Calculated properties

| Compound | Symmetry | System | experiment | Method | Remark | Result |
|---|---|---|---|---|---|---|
| Li4Np3Se8 | R-3m | - | - | r2SCAN+rVV10 | - | distance to the convex hull 74 meV per atom; cohesive energy 4.34 eV per atom; density 5.88 g cm⁻³; DFT+SOC formation energy -1.470 eV per atom |
| Y3VO6 | Cmc2_1 | 300 K | - | r2SCAN+U | - | κ_lat 4.6 W/mK; κ_lat without phonon-isotope scattering 4.6 W/mK; κ_ph with boundary scattering for 100 nm grains 3.2 W/mK; thermal diffusivity of the lattice 1.8 mm²/s; volumetric specific heat at constant volume 2.51 MJ/(m³ K); heat-capacity-weighted anharmonic linewidth (% of frequency) 2.3 |
| Li2Si2O5 | Pbcn | - | - | r²SCAN | - | electron Fröhlich parameter α_e 1.95; electron-polaron binding energy E_b 190 meV; m*_pol (electron) 0.80 m_0; averaged LO-phonon energy E_LO 95 meV |
| Fm-3m Xe(111) on R-3c Al2O3(0001) | - | - | - | r2SCAN+rVV10 | - | W_sep 0.258 J/m²; shortest interatomic distance across the interface 3.13 Å; dipole potential step across the interface -0.443 eV |
| a-Si–Ca–O–N (26.6 at.% Si, 16.3 at.% Ca, 32.6 at.% O and 24.6 at.% N) | - | - | - | r2SCAN with HSE06's shift | a learned potential made the glass | calculated optical band gap (Tauc) 5.094 eV; real part of the refractive index at 633 nm 1.817 |
| Ca3ScPd4 | P4/mmm | - | - | r²SCAN | - | DOS at the Fermi level 0.45 per eV per atom |
| Rb3K2US6 | C2/m | - | - | r2SCAN+rVV10 | - | density of states at the Fermi level with spin-orbit coupling 0.84 per eV per atom |
| CaZnSnO4 | Imma | - | - | r²SCAN | - | V/N 13 Å³ per atom |
| Mn2PdSi | Fm-3m | - | - | r²SCAN | - | ΔE_f -0.3 eV per atom |
| Co3NiAl4 | P4/mmm | - | - | r²SCAN | - | stiffness matrix element C11 290 GPa; stiffness matrix element C12 128 GPa; stiffness matrix element C13 123 GPa; stiffness matrix element C33 278 GPa; stiffness matrix element C44 152 GPa; stiffness matrix element C66 151 GPa |
| Mn2CoIn | Imm2 | (011) slab, top layer Mn, then Mn and Co and, on the other side, top layer In, then Co | - | r²SCAN | - | average surface energy 1.43 J/m²; mean tensile surface stress averaged over in-plane directions 2.0 N/m |
| Ni5SnAs2 | Immm | - | - | r²SCAN | - | bulk modulus K 162 GPa |
| scheelite ScVO4 | - | point defect Cd_{V}, 1 of 4 replaced | undoped ScVO4 (I41/amd): optical gap = 3.49 eV (77 K, lowest band of the luminescence excitation spectrum) | LDA | doubtful | calculated largest E_g near the Fermi energy 1.264 eV |
| C16H12N6O6 | P2_1/c | - | - | r2SCAN+rVV10 | - | density-of-states mass of conduction electrons 7.0 m_0; conduction band effective density of states N_c at room temperature 4.6e+20 cm⁻³; spacing of the two lowest CBs 0.00 eV; hole mass 3.3 m_0; valence band DOS mass 5.6 m_0; N_v at room temperature 3.3e+20 cm⁻³ |
| Ra2La2Mn4O11 | Cmmm | - | - | r2SCAN+U | - | hole eff. mass (a direction) 0.30 m_0; hole effective mass along [001] 4.6 m_0 |
| CsZnSb | P-6m2 | - | - | PBEsol | - | lowest optical phonon frequency at Γ (imaginary shown as negative) 54.28 1/cm; mean κ_lat (T = 300 K) 2.095 W/mK; in-plane (⊥ c) lattice thermal conductivity at room temperature 2.562 W/mK; lattice thermal conductivity parallel to c (300 K) 1.162 W/mK; isotropic average of the lattice thermal conductivity tensor at room temperature in the absence of isotopic disorder 2.127 W/mK |
| CaMn2Si2C | P4/mmm | - | - | r²SCAN | - | largest local spin moment inside an integration sphere 2.49 μB; energy change from the most favourable altermagnetic order to the most favourable competing order -131 meV per magnetic atom |
| LaYMn2Co2P4 | C222 | - | - | PBEsol+DMFT | - | largest long-lived d-shell local moment in the paramagnetic state 0.275 μB; maximum instantaneous local moment of a d shell 1.894 μB; QP mass enhancement 1.238 |
| NdTbCl3 | C2/m | - | - | r2SCAN+rVV10 | - | V/N 27 Å³ per atom |
| Ti6TaIn | R-3m | - | - | r²SCAN | - | reflectivity at 450 nm 47 %; reflectivity at 550 nm 48 %; reflectivity at 633 nm 51 %; reflectivity at 650 nm 51 % |
| LaCuO2 | P2_1/m | - | - | r2SCAN+U+rVV10 | - | rigidity modulus 20 GPa; Young's modulus of elasticity 57 GPa |
| wurtzite-derived orthorhombic ZnSnN2 | Pna2_1 | - | - | HSEsol | - | V/N 13 Å³ per atom |
| SrLuCuS3 | Cmcm | point defect Zr_{Lu} | - | HSE06 | further charges may be stable | ε(1+/0) − E_v 1.76 eV; E_c − ε(1+/0) 0.51 eV |
| Ba5Bi2O10 | Cc | 300 K | - | r²SCAN | - | κ_L along a in a single 100 nm grain 0.68 W/mK; lattice thermal conductivity along the b axis within a single 100 nm grain 0.67 W/mK; single-grain lattice thermal conductivity κ_l (c axis, 100 nm grain) 0.76 W/mK |
| CdCoFeF6 | P4_2nm | - | - | r2SCAN+U | - | EFG tensor eigenvalue V_zz for Cd 6.37 ×10²¹ V/m²; η_Q(Cd) 0.39; EFG tensor eigenvalue V_zz for Co -9.45 ×10²¹ V/m²; η_Q(Co) 0.07; absolute value of eQV_zz/h at the cobalt nucleus 96.0 MHz; highest nuclear quadrupole resonance frequency of cobalt 20.6 MHz |
| C10H23NO4 | P-1 | - | - | r2SCAN+rVV10 | - | hole effective mass at 15° from the normal to the ac plane 44 m_0 |
| diamond-cubic Ge | - | point defect B_{Ge}, at the chemical potential limit most favorable to the defect | - | r2SCAN with HSE06 band edges | - | defect formation energy E^f for a mid-gap Fermi level 0.69 eV |
| C10H10K2O8S2 | P2_1/c | - | - | r2SCAN+rVV10 | - | distance to the convex hull 150 meV per atom; cohesive energy 4.83 eV per atom; density 1.89 g cm⁻³ |
| Ca2Pd3ZnSi4 | P-4m2 | - | - | r²SCAN | - | bulk modulus K 107 GPa |
| nickel germanide (001)/cubic zinc sulfide (100) junction | - | - | - | r2SCAN+rVV10 | this method failed a lab check: work of separation | W_sep 1.08 J/m² |
| Ru5Ge | P2/m | -1% uniaxial strain along [010] | - | r²SCAN | without LO-TO splitting | highest-frequency Γ mode without LO–TO splitting 245 1/cm |
| Ga4SnSb2Te | I-42m | - | - | HSE06 with spin–orbit coupling | - | undoped Seebeck coefficient at 600 K -376 uV/K; undoped Seebeck coefficient at 900 K -268 uV/K |